DFT results

[HSEsol] CsTaN2 (I-42d, #122): theoretical band gap = 3.2 eV; vs measured: CsTaN2 (Fd-3m): band gap = 2.2 eV (powder, diffuse reflectance)
[HSE06 hybrid DFT] GaBF4 (Pbcn, #60): theoretical least direct gap = 6.33 eV